r2SCAN+rVV10 run on BaPdS6 (P42/m) finished: mass density = 3.62 g/cm^3, formation energy with respect to competing phases = 51 meV per atom, energy of cohesion = 3.88 eV per atom
r2SCAN meta-GGA run on IrO2 (P42/mnm), -0.75% biaxial strain in the (100) plane finished: atomic volume = 10.6 A^3/atom; vs measured: unstrained IrO2 (P42/mnm): volume 10.68 Å³/atom (diffraction)
PET-OMat-S (machine-learned potential) run on MgZn2O3 (I4/mmm), uniaxial [001] strain of -2.25% finished: direction-averaged lattice contribution to the thermal conductivity at room temperature = 8.438 W/m-K, basal-plane (⊥ c) lattice thermal conductivity at room temperature = 8.595 W/m-K, κ_l,avg (300 K, no isotope scattering) = 8.516 W/m-K
HSEsol run on KAgSe (P4/nmm) finished: calculated direct gap E_g^dir = 1.30 eV, mass density = 4.96 g/cm^3; vs measured: density 4.84 g/cm³ (PbFCl type, X-ray density, X-ray diffraction)
optB88-vdW run on TiTaAl6 (P4/mmm) finished: density of states within about 0.4 eV of the Fermi energy = 0.315 states/eV per atom
PBEsol+U+V (U and V by linear response) run on MnSiF6 (P-31c), element: Mn finished: highest PBEsol+U+V on-site magnetic moment = 4.28 Bohr magnetons
r2SCAN+rVV10 run on V2Ni3Sb3 (Imm2) finished: E_form = -0.25 eV per atom
r2SCAN meta-GGA run on Th2RhAuSn2 (P6_3mc) finished: net magnetic moment μ = 0.00 μ_B/atom
r2SCAN meta-GGA run on CoNiP (P4/nmm) finished: lowest intraband plasma frequency over all polarization directions = 2.58 eV, maximum plasma frequency over all directions = 3.00 eV, r.m.s. velocity on the Fermi surface = 3.68 10⁵ m/s, resistivity–MFP product = 23.7 10⁻¹⁶ Ω m², resistivity × electron MFP, best axis = 20.7 10⁻¹⁶ Ω m², highest ρλ among the transport axes = 33.3 10⁻¹⁶ Ω m²
HSE06 hybrid DFT run on Zn3S2F2 (P42/nmc) finished: calculated band gap E_g = 3.45 eV
r2SCAN meta-GGA run on CsCuCrF6 (P4_1) (remark: the magnetic order is undecided) finished: maximum atomic magnetic moment μ_max = 2.36 Bohr magnetons, saturation magnetization = 0.00 T, energetic preference for ferromagnetism over the lowest-lying alternative ordering = -11 meV per magnetic atom
DFT (PBEsol) run on CuInSSe (Pmm2), neutral indium vacancy defect, 32-atom host supercell finished: mean outward NN displacement Δr around the defect = -0.161 Å, largest displacement magnitude among host-lattice atoms = 0.290 Å
r2SCAN meta-GGA run on TaWC (P3m1) finished: frequency of the lowest Γ-point optical mode (negative values denote imaginary frequencies) = 137.3 1/cm, basal-plane resistivity due to electron-phonon scattering at room temperature = 13.18 μΩ cm, c-axis electron-phonon resistivity at room temperature = 10.05 μΩ cm, total EPC strength λ = 0.373, mean free path l_e of conduction electrons at room temperature = 9.600 nm
a calculation of effective masses (r2SCAN on HSE06's structure, without spin-orbit coupling) run on LiBa2AgH6 (P4/mmm) finished: hole effective mass in the lightest direction = 0.17 m_e, hole effective mass in the heaviest direction = 0.21 m_e, vertical energy spacing from the valence band edge to the next band below = 1.18 eV, minimum energy separation to the next conduction band for states near the CBM = 0.00 eV, smallest separation ΔE_min to the next band for near-edge hole states = 1.13 eV
r2SCAN+U run on MnGe2F6 (C2/c) finished: maximum atomic magnetic moment μ_max = 4.28 Bohr magnetons, saturation magnetization = 0.00 T, energetic preference for ferromagnetism over the lowest-lying alternative ordering = -1 meV per magnetic atom
r2SCAN+rVV10 run on CsTh2Se6 (Immm) finished: mass density = 6.45 g/cm^3, formation energy with respect to competing phases = -35 meV per atom, energy of cohesion = 5.01 eV per atom, density of states at the Fermi level = 0.08 per eV per atom